Simulation summary

Crystal	Space group	Theory	Result	experimental value
bismuth manganese oxynitrate (Bi3Mn4O12(NO3))	P312	r2SCAN+U+rVV10	electron density-of-states effective mass 5.8 mₑ; CB effective density of states at room temperature 3.5e+20 per cm³; spacing of the two lowest conduction bands in the spin channel of the CBM 0.00 eV; valence-band hole effective mass 1.2 mₑ; hole density-of-states effective mass 1.1 mₑ; 300 K effective density of valence-band states NV 2.7e+19 per cm³	-
Ti3Zn2O8	C2/m	DFT-r2SCAN	electron density-of-states effective mass 1.8 mₑ; CB effective density of states at room temperature 6e+19 per cm³; splitting between the lowest and second-lowest conduction bands 0.47 eV; valence-band hole effective mass 2.3 mₑ; hole density-of-states effective mass 4.0 mₑ; 300 K effective density of valence-band states NV 2e+20 per cm³	-
ScNi2GeO6	P1	r2SCAN+U	electron density-of-states effective mass 7.0 mₑ; CB effective density of states at room temperature 4.6e+20 per cm³; spacing of the two lowest conduction bands in the spin channel of the CBM 1.74 eV; valence-band hole effective mass 8.4 mₑ; hole density-of-states effective mass 7.9 mₑ; 300 K effective density of valence-band states NV 5.6e+20 per cm³	-
K2CePuO4	P2/m	r2SCAN+U	electron density-of-states effective mass 7.2 mₑ; CB effective density of states at room temperature 4.9e+20 per cm³; spacing of the two lowest conduction bands in the spin channel of the CBM 0.08 eV; absolute energy difference between the majority- and minority-spin conduction band edges 0.53 eV; valence-band hole effective mass 16 mₑ; hole density-of-states effective mass 18 mₑ	-
copper germanium sulphide (Cu2GeS3)	Cmc21	DFT-r2SCAN	electron density-of-states effective mass 0.17 mₑ; CB effective density of states at room temperature 1.8e+18 per cm³; splitting between the lowest and second-lowest conduction bands 0.56 eV; valence-band hole effective mass 1.3 mₑ; hole density-of-states effective mass 2.8 mₑ; 300 K effective density of valence-band states NV 1.2e+20 per cm³	-
tin(IV) oxide (SnO2)	Pnma	DFT-r2SCAN	electron density-of-states effective mass 0.28 mₑ; CB effective density of states at room temperature 3.7e+18 per cm³; splitting between the lowest and second-lowest conduction bands 1.72 eV; valence-band hole effective mass 9.3 mₑ; hole density-of-states effective mass 15 mₑ; 300 K effective density of valence-band states NV 1.5e+21 per cm³	-
GaTl2KI4	P2/m	r2SCAN+rVV10	electron density-of-states effective mass 0.41 mₑ; CB effective density of states at room temperature 6.6e+18 per cm³; splitting between the lowest and second-lowest conduction bands 0.20 eV; valence-band hole effective mass 0.39 mₑ; hole density-of-states effective mass 0.53 mₑ; 300 K effective density of valence-band states NV 9.7e+18 per cm³	-
CrGeS3	R-3	r2SCAN+rVV10	electron density-of-states effective mass 8.1 mₑ; CB effective density of states at room temperature 5.8e+20 per cm³; spacing of the two lowest conduction bands in the spin channel of the CBM 0.08 eV; valence-band hole effective mass 7.5 mₑ; hole density-of-states effective mass 19 mₑ; 300 K effective density of valence-band states NV 2.1e+21 per cm³	-
MgHF	Pmn21	DFT-r2SCAN	electron density-of-states effective mass 1.4 mₑ; CB effective density of states at room temperature 4e+19 per cm³; splitting between the lowest and second-lowest conduction bands 0.00 eV; valence-band hole effective mass 1.4 mₑ; hole density-of-states effective mass 2.9 mₑ; 300 K effective density of valence-band states NV 1.2e+20 per cm³	-
C5H4O2	Pna21	r2SCAN+rVV10	electron density-of-states effective mass 3.8 mₑ; CB effective density of states at room temperature 1.9e+20 per cm³; splitting between the lowest and second-lowest conduction bands 0.00 eV; valence-band hole effective mass 25 mₑ; hole density-of-states effective mass 22 mₑ; 300 K effective density of valence-band states NV 2.6e+21 per cm³	-
NbOI2Br	C2	r2SCAN+rVV10	electron density-of-states effective mass 10 mₑ; CB effective density of states at room temperature 8.4e+20 per cm³; splitting between the lowest and second-lowest conduction bands 0.04 eV; valence-band hole effective mass 2.0 mₑ; hole density-of-states effective mass 3.7 mₑ; 300 K effective density of valence-band states NV 1.8e+20 per cm³	-
RuLi2F6	P42/mnm	DFT-r2SCAN	electron density-of-states effective mass 22 mₑ; CB effective density of states at room temperature 2.6e+21 per cm³; spacing of the two lowest conduction bands in the spin channel of the CBM 0.00 eV; hole density-of-states effective mass 23 mₑ; 300 K effective density of valence-band states NV 2.8e+21 per cm³; splitting between the top valence band and the next same-spin band 0.00 eV	-
ZnTa2(P2O7)3	P21/c	DFT-r2SCAN	electron density-of-states effective mass 8.3 mₑ; CB effective density of states at room temperature 6e+20 per cm³; splitting between the lowest and second-lowest conduction bands 0.00 eV; valence-band hole effective mass 18 mₑ; hole density-of-states effective mass 17 mₑ; 300 K effective density of valence-band states NV 1.8e+21 per cm³	-
MgSiB2O6	R-3	DFT-r2SCAN	electron density-of-states effective mass 1.4 mₑ; CB effective density of states at room temperature 4.3e+19 per cm³; splitting between the lowest and second-lowest conduction bands 1.62 eV; valence-band hole effective mass 2.1 mₑ; hole density-of-states effective mass 5.5 mₑ; 300 K effective density of valence-band states NV 3.2e+20 per cm³	-
Al2EuTe4	P4/nbm	r2SCAN+rVV10	electron density-of-states effective mass 0.18 mₑ; CB effective density of states at room temperature 1.9e+18 per cm³; spacing of the two lowest conduction bands in the spin channel of the CBM 0.92 eV; absolute energy difference between the majority- and minority-spin conduction band edges 0.13 eV; hole density-of-states effective mass 21 mₑ; 300 K effective density of valence-band states NV 2.5e+21 per cm³	-
K3Nd2SmSe6	C2/m	r2SCAN+rVV10	electron density-of-states effective mass 1.3 mₑ; CB effective density of states at room temperature 3.8e+19 per cm³; splitting between the lowest and second-lowest conduction bands 0.36 eV; valence-band hole effective mass 0.73 mₑ; hole density-of-states effective mass 1.4 mₑ; 300 K effective density of valence-band states NV 4.1e+19 per cm³	-
CuMgMn3O8	Cm	r2SCAN+U	electron density-of-states effective mass 4.6 mₑ; CB effective density of states at room temperature 2.5e+20 per cm³; spacing of the two lowest conduction bands in the spin channel of the CBM 0.10 eV; valence-band hole effective mass 3.1 mₑ; hole density-of-states effective mass 4.8 mₑ; 300 K effective density of valence-band states NV 2.6e+20 per cm³	-
BiSrBS4	P21/m	DFT-r2SCAN	electron density-of-states effective mass 2.2 mₑ; CB effective density of states at room temperature 8.1e+19 per cm³; splitting between the lowest and second-lowest conduction bands 0.12 eV; valence-band hole effective mass 1.1 mₑ; hole density-of-states effective mass 1.5 mₑ; 300 K effective density of valence-band states NV 4.6e+19 per cm³	-
BiLuO4	P2/c	DFT-r2SCAN	electron density-of-states effective mass 0.32 mₑ; CB effective density of states at room temperature 4.6e+18 per cm³; splitting between the lowest and second-lowest conduction bands 1.74 eV; valence-band hole effective mass 2.9 mₑ; hole density-of-states effective mass 5.3 mₑ; 300 K effective density of valence-band states NV 3.1e+20 per cm³	-
Ni2Na2TeO6	C2/m	r2SCAN+U	electron density-of-states effective mass 0.48 mₑ; CB effective density of states at room temperature 8.5e+18 per cm³; spacing of the two lowest conduction bands in the spin channel of the CBM 1.14 eV; valence-band hole effective mass 9.0 mₑ; hole density-of-states effective mass 12 mₑ; 300 K effective density of valence-band states NV 1.1e+21 per cm³	-
CuYCaS3	Cmcm	DFT-r2SCAN	electron density-of-states effective mass 0.91 mₑ; CB effective density of states at room temperature 2.2e+19 per cm³; splitting between the lowest and second-lowest conduction bands 0.37 eV; valence-band hole effective mass 1.3 mₑ; hole density-of-states effective mass 1.7 mₑ; 300 K effective density of valence-band states NV 5.6e+19 per cm³	-
TlLi2CsCl6	Cm	r2SCAN+rVV10	electron density-of-states effective mass 0.70 mₑ; CB effective density of states at room temperature 1.5e+19 per cm³; splitting between the lowest and second-lowest conduction bands 3.77 eV; valence-band hole effective mass 3.0 mₑ; hole density-of-states effective mass 3.5 mₑ; 300 K effective density of valence-band states NV 1.6e+20 per cm³	-
HoPm3Tl4S8	R-3m	r2SCAN+rVV10	electron density-of-states effective mass 1.3 mₑ; CB effective density of states at room temperature 3.8e+19 per cm³; splitting between the lowest and second-lowest conduction bands 0.09 eV; valence-band hole effective mass 0.36 mₑ; hole density-of-states effective mass 0.38 mₑ; 300 K effective density of valence-band states NV 5.9e+18 per cm³	-
MgLa2SiO6	R-3	DFT-r2SCAN	electron density-of-states effective mass 1.5 mₑ; CB effective density of states at room temperature 4.5e+19 per cm³; splitting between the lowest and second-lowest conduction bands 0.00 eV; valence-band hole effective mass 2.0 mₑ; hole density-of-states effective mass 5.2 mₑ; 300 K effective density of valence-band states NV 3e+20 per cm³	-
AmKCs2Cl6	Fm-3m	r2SCAN+rVV10	electron density-of-states effective mass 5.3 mₑ; CB effective density of states at room temperature 3.1e+20 per cm³; spacing of the two lowest conduction bands in the spin channel of the CBM 3.28 eV; absolute energy difference between the majority- and minority-spin conduction band edges 2.56 eV; valence-band hole effective mass 33 mₑ; hole density-of-states effective mass 12 mₑ	-
OsAgKBr6	P312	r2SCAN+rVV10	electron density-of-states effective mass 2.3 mₑ; CB effective density of states at room temperature 8.8e+19 per cm³; spacing of the two lowest conduction bands in the spin channel of the CBM 0.11 eV; valence-band hole effective mass 4.2 mₑ; hole density-of-states effective mass 5.6 mₑ; 300 K effective density of valence-band states NV 3.3e+20 per cm³	-
MoBaF5	C2/c	r2SCAN+U	electron density-of-states effective mass 4.3 mₑ; CB effective density of states at room temperature 2.2e+20 per cm³; spacing of the two lowest conduction bands in the spin channel of the CBM 0.48 eV; hole density-of-states effective mass 25 mₑ; 300 K effective density of valence-band states NV 3.1e+21 per cm³; splitting between the top valence band and the next same-spin band 0.19 eV	-
TiCoF6	R-3	r2SCAN+U	electron density-of-states effective mass 34 mₑ; CB effective density of states at room temperature 4.9e+21 per cm³; spacing of the two lowest conduction bands in the spin channel of the CBM 0.00 eV; valence-band hole effective mass 37 mₑ; hole density-of-states effective mass 28 mₑ; 300 K effective density of valence-band states NV 3.6e+21 per cm³	-
Ra4NpN5	I4	DFT-r2SCAN	electron density-of-states effective mass 5.1 mₑ; CB effective density of states at room temperature 2.9e+20 per cm³; splitting between the lowest and second-lowest conduction bands 0.46 eV; valence-band hole effective mass 1.0 mₑ; hole density-of-states effective mass 3.5 mₑ; 300 K effective density of valence-band states NV 1.6e+20 per cm³	-
olivine-type SnMn2Se4	-	r2SCAN+rVV10	electron density-of-states effective mass 1.5 mₑ; CB effective density of states at room temperature 4.5e+19 per cm³; spacing of the two lowest conduction bands in the spin channel of the CBM 0.17 eV; valence-band hole effective mass 0.84 mₑ; hole density-of-states effective mass 1.7 mₑ; 300 K effective density of valence-band states NV 5.3e+19 per cm³	-
CaFe2Sb2P6O24	R-3	r2SCAN+U	electron density-of-states effective mass 18 mₑ; CB effective density of states at room temperature 1.9e+21 per cm³; spacing of the two lowest conduction bands in the spin channel of the CBM 0.00 eV; valence-band hole effective mass 37 mₑ; hole density-of-states effective mass 23 mₑ; 300 K effective density of valence-band states NV 2.7e+21 per cm³	-
2H-tungsten(IV) selenide	-	r2SCAN+rVV10	electron density-of-states effective mass 1.7 mₑ; CB effective density of states at room temperature 5.4e+19 per cm³; splitting between the lowest and second-lowest conduction bands 0.62 eV; valence-band hole effective mass 0.82 mₑ; hole density-of-states effective mass 0.83 mₑ; 300 K effective density of valence-band states NV 1.9e+19 per cm³	WSe2 (1H monolayer, P63/mmc): hole mass = 0.4 m_e (monolayer, doped, scanning SET compressibility)